First-principles data

cubic CsIF6 (cesium hexafluoroiodate(V)) (Fm-3m, No. 225) was studied in r2SCAN, where its volume equals 31.3 Å³ per atom.

Within PBE, half-Heusler HfRuSb is found to have a volume of 21.1 Å³ per atom.

Within r2SCAN, hexagonal YAlO3 (yttrium orthoaluminate) (P6_3cm, No. 185) is found to have a volume of 11.7 Å³ per atom. Measurements on YAlO3 (P63/mmc) find a volume of 12.34 Å³/atom (diffraction).

tetragonal ordered LiMg0.5Cd0.5P (P-4m2, No. 115) was studied in r2SCAN, where its volume equals 18.4 Å³ per atom.

Within r2SCAN, tetragonal Cs4Mg4Pb3 (I4/mmm, No. 139) is found to have a volume of 45.8 Å³ per atom.

Within r2SCAN+D4, triclinic Te2O3F2 (P-1, No. 2) is found to have a volume of 14.4 Å³ per atom.

Within PBE, tetragonal NaHF2 (sodium bifluoride) (I4/mcm, No. 140) is found to have a volume of 10.4 Å³ per atom. As measured, NaHF2 (R-3m) has a volume of 11.98 Å³/atom (diffraction).

orthorhombic CsWO3(IO3) (Pna2_1, No. 33) was studied in r2SCAN, where its volume equals 17.1 Å³ per atom.